Simulation summary

Cu2ScO4 (C2/c); r2SCAN; constant-volume heat capacity at 50 K: 11.9 J/(mol K); constant-volume heat capacity at 100 K: 46.2 J/(mol K); constant-volume heat capacity at 200 K: 102.2 J/(mol K); constant-volume heat capacity at 298 K: 132.3 J/(mol K); constant-volume heat capacity at 600 K: 161.7 J/(mol K); constant-volume heat capacity at 1000 K: 170.1 J/(mol K)
LaScGa$_{6}$ (P4/mmm); r2SCAN; hull distance: 125 meV/atom; cohesive energy: 3.60 eV atom⁻¹; DOS at the Fermi level: 0.47 per eV per atom; unenhanced Sommerfeld coefficient γ: 8.80 mJ/(mol K²); density ρ: 6.41 g/cm^3
C16 Zr$_{2}$Ni; r2SCAN, harmonic, at constant volume; constant-volume heat capacity at 298 K (r2SCAN, harmonic approximation): 71.7 J/(mol K)
ZrTi$_{7}$Au$_{2}$Ag$_{2}$ (I4mm), +0.75% biaxial strain parallel to (001); PBEsol+DMFT; coefficient of the T-linear term in the electronic heat capacity: 15.82 mJ/(mol K²)
RbAgPS$_{3}$ (C2/m); r2SCAN, harmonic; first phonon band gap edge ratio from r2SCAN (upper/lower, 1 when there is no gap): 1.14; r2SCAN zero-point vibrational energy: 39.2 meV/atom; vibrational entropy S$_{vib}$ at 298 K (r2SCAN): 215.4 J/(mol K)
HfMo$_{2}$ (I4/mmm); r2SCAN; hull distance: 48 meV/atom; cohesive energy: 5.99 eV atom⁻¹; DOS at the Fermi level: 0.62 per eV per atom; unenhanced Sommerfeld coefficient γ: 4.38 mJ/(mol K²); density ρ: 11.87 g/cm^3; E$_{form}$ (SOC): -0.121 eV atom⁻¹; vs measured: HfMo2 (Fd-3m): formation enthalpy -19.2 kJ/mol (powder, high-temperature direct synthesis calorimetry); HfMo2 (phase not stated): density 11.5 g/cm³ (approximate)
barium monotelluride (BaTe) (P6$_{3}$/mmc); PBEsol; S_298.15: 100.22 J/(mol K); vs measured: BaTe (Fm-3m): standard entropy 99.6 J/(mol K) (298 K)
ZrFe4Al8 (I4/mmm), at 5 GPa; PBEsol+DMFT; coefficient of the T-linear term in the electronic heat capacity: 138.8 mJ/(mol K²)
Sc$_{6}$Bi$_{2}$As (P$\bar{6}$2m); r2SCAN; hull distance: 20 meV/atom; cohesive energy: 4.30 eV atom⁻¹; DOS at the Fermi level: 0.55 per eV per atom; unenhanced Sommerfeld coefficient γ: 11.70 mJ/(mol K²); density ρ: 6.14 g/cm^3; E$_{form}$ (SOC): -0.770 eV atom⁻¹
BaBiSbO$_{6}$ (P$\bar{3}$1c); r2SCAN; constant-volume heat capacity at 50 K: 40.5 J/(mol K); constant-volume heat capacity at 100 K: 81.9 J/(mol K); constant-volume heat capacity at 200 K: 140.4 J/(mol K); constant-volume heat capacity at 298 K: 174.6 J/(mol K); constant-volume heat capacity at 600 K: 208.8 J/(mol K); constant-volume heat capacity at 1000 K: 218.7 J/(mol K)
Ni6Zn2N (Fm-3m), (111) surface, 12.5 Å film; PBEsol+DMFT; coefficient of the T-linear term in the electronic heat capacity: 17.694 mJ/(mol K²)
Ba$_{5}$PN$_{5}$ (C2/m); r2SCAN; phonon entropy at 50 K: 45 J/(mol K); phonon entropy at 100 K: 120 J/(mol K); phonon entropy at 200 K: 238 J/(mol K); phonon entropy at 298 K: 322 J/(mol K); phonon entropy at 600 K: 494 J/(mol K); phonon entropy at 1000 K: 629 J/(mol K)
Mg$_{2}$Ni$_{4}$SnSb (P4/mmm); r2SCAN, harmonic; first phonon band gap edge ratio from r2SCAN (upper/lower, 1 when there is no gap): 1.52; r2SCAN zero-point vibrational energy: 30.8 meV/atom; vibrational entropy S$_{vib}$ at 298 K (r2SCAN): 274.4 J/(mol K)
HfVMn2 (Fm-3m); r2SCAN; hull distance: 158 meV/atom; cohesive energy: 4.41 eV atom⁻¹; DOS at the Fermi level: 0.98 per eV per atom; unenhanced Sommerfeld coefficient γ: 9.24 mJ/(mol K²); density ρ: 9.02 g/cm^3; E$_{form}$ (SOC): -0.046 eV atom⁻¹
K$_{2}$C$_{2}$O$_{4}$·H$_{2}$O (C2/c); r2SCAN; constant-volume heat capacity at 50 K: 51 J/(mol K); constant-volume heat capacity at 100 K: 99 J/(mol K); constant-volume heat capacity at 200 K: 141 J/(mol K); constant-volume heat capacity at 298 K: 167 J/(mol K); constant-volume heat capacity at 600 K: 213 J/(mol K); constant-volume heat capacity at 1000 K: 240 J/(mol K)
HgZnSe$_{2}$ (Cm); r2SCAN+rVV10; constant-volume heat capacity at 50 K: 43.2 J/(mol K); constant-volume heat capacity at 100 K: 73.2 J/(mol K); constant-volume heat capacity at 200 K: 91.6 J/(mol K); constant-volume heat capacity at 298 K: 96.0 J/(mol K); constant-volume heat capacity at 600 K: 98.8 J/(mol K); constant-volume heat capacity at 1000 K: 99.6 J/(mol K)
MgHfCoIr (F$\bar{4}$3m); r2SCAN; hull distance: 17 meV/atom; cohesive energy: 5.53 eV atom⁻¹; DOS at the Fermi level: 0.36 per eV per atom; unenhanced Sommerfeld coefficient γ: 3.44 mJ/(mol K²); density ρ: 12.2 g/cm^3; E$_{form}$ (SOC): -0.552 eV atom⁻¹
Ca$_{2}$Ni$_{2}$Zn (Immm); r2SCAN; hull distance: 0.0 meV/atom; cohesive energy: 3.19 eV atom⁻¹; DOS at the Fermi level: 0.51 per eV per atom; unenhanced Sommerfeld coefficient γ: 6.05 mJ/(mol K²); density ρ: 4.62 g/cm^3
Ca2Ag2Sn3 (Cmcm); r2SCAN; hull distance: 30 meV/atom; cohesive energy: 3.27 eV atom⁻¹; DOS at the Fermi level: 0.35 per eV per atom; unenhanced Sommerfeld coefficient γ: 5.81 mJ/(mol K²); density ρ: 6.04 g/cm^3; E$_{form}$ (SOC): -0.456 eV atom⁻¹
La$_{5}$SbSe$_{4}$ (Immm); r2SCAN+rVV10; hull distance: 11 meV/atom; cohesive energy: 5.59 eV atom⁻¹; DOS at the Fermi level: 0.56 per eV per atom; unenhanced Sommerfeld coefficient γ: 13.3 mJ/(mol K²); density ρ: 6.38 g/cm^3; E$_{form}$ (SOC): -2.116 eV atom⁻¹
C$_{2}$H$_{8}$Cl$_{2}$MnN$_{4}$O$_{2}$ (Iba2); r2SCAN+rVV10; phonon entropy at 50 K: 30 J/(mol K); phonon entropy at 100 K: 95 J/(mol K); phonon entropy at 200 K: 203 J/(mol K); phonon entropy at 298 K: 289 J/(mol K); phonon entropy at 600 K: 484 J/(mol K); phonon entropy at 1000 K: 663 J/(mol K)
non-crystalline Ge$_{2}$Sb$_{2}$TeSe$_{4}$; r2SCAN+rVV10 (remark: a learned potential made the glass); vibrational entropy at room temperature: 5.24 k_B per atom; zero-point energy: 23.5 meV/atom
K$_{2}$U$_{2}$TiSe$_{6}$ (C2/m); r2SCAN+rVV10; hull distance: 33 meV/atom; cohesive energy: 4.72 eV atom⁻¹; DOS at the Fermi level: 0.23 per eV per atom; unenhanced Sommerfeld coefficient γ: 6.1 mJ/(mol K²); density ρ: 5.43 g/cm^3; E$_{form}$ (SOC): -1.532 eV atom⁻¹
Rb$_{2}$K$_{6}$Hg$_{3}$O (C2/m); r2SCAN; hull distance: 68 meV/atom; cohesive energy: 1.26 eV atom⁻¹; DOS at the Fermi level: 0.56 per eV per atom; unenhanced Sommerfeld coefficient γ: 15.7 mJ/(mol K²); density ρ: 3.06 g/cm^3; E$_{form}$ (SOC): -0.366 eV atom⁻¹
Bi2Cu2ScO4S2 (I4/mmm); r2SCAN+rVV10; hull distance: 39 meV/atom; cohesive energy: 4.73 eV atom⁻¹; DOS at the Fermi level: 0.22 per eV per atom; unenhanced Sommerfeld coefficient γ: 5.8 mJ/(mol K²); density ρ: 7.23 g/cm^3; E$_{form}$ (SOC): -1.458 eV atom⁻¹
LaCuSi (P6$_{3}$/mmc); ab initio molecular dynamics (r2SCAN, at a learned potential's melting point); AIMD enthalpy change on melting: 93.6 kJ/mol; volume expansion on melting ΔV/V$_{s}$: 3.8 %; mean atomic volume of the crystal at the computed melting point from first-principles molecular dynamics: 22.88 A^3/atom; mass density of the liquid phase from first-principles molecular dynamics at the computed melting point: 5.37 g/cm^3; average atomic diffusion coefficient in the melt at the calculated melting point (AIMD): 1.7 10⁻⁵ cm²/s; electronic density of states at the Fermi energy, N(E$_{F}$), in the molten state at the predicted melting temperature (ab initio MD): 0.57 per eV and atom
Ti2V2CN3 (Cmmm), +2.4% uniaxial strain along [001]; PBEsol+DMFT; coefficient of the T-linear term in the electronic heat capacity: 13.576 mJ/(mol K²)
Mn$_{5}$Fe$_{5}$Si$_{6}$ (Amm2); r2SCAN; hull distance: 93 meV/atom; cohesive energy: 4.47 eV atom⁻¹; DOS at the Fermi level: 0.49 per eV per atom; unenhanced Sommerfeld coefficient γ: 18.4 mJ/(mol K²); density ρ: 6.24 g/cm^3
non-crystalline Si$_{0.167}$B$_{0.333}$N$_{0.5}$:H (40 at.% H, ρ = 2.261 g/cm³); r2SCAN+rVV10 (remark: a learned potential made the glass); vibrational entropy at room temperature: 0.783 k_B per atom; zero-point energy: 194 meV/atom
Nb$_{2}$SiC (P6$_{3}$/mmc), +1% biaxial strain parallel to (0001); PBEsol+DMFT; coefficient of the T-linear term in the electronic heat capacity: 3.344 mJ/(mol K²)
A15 vanadium-gallium (V3Ga) (Pm$\bar{3}$n), -3% biaxial strain parallel to (001); PBEsol+DMFT; coefficient of the T-linear term in the electronic heat capacity: 16.824 mJ/(mol K²); vs measured: unstrained V3Ga (A15, Pm-3n): Sommerfeld coefficient 96 mJ/(mol K²)
YbIrO3 (Cmcm); r2SCAN; hull distance: 93 meV/atom; cohesive energy: 5.62 eV atom⁻¹; DOS at the Fermi level: 0.84 per eV per atom; unenhanced Sommerfeld coefficient γ: 9.90 mJ/(mol K²); density ρ: 12.29 g/cm^3; E$_{form}$ (SOC): -2.128 eV atom⁻¹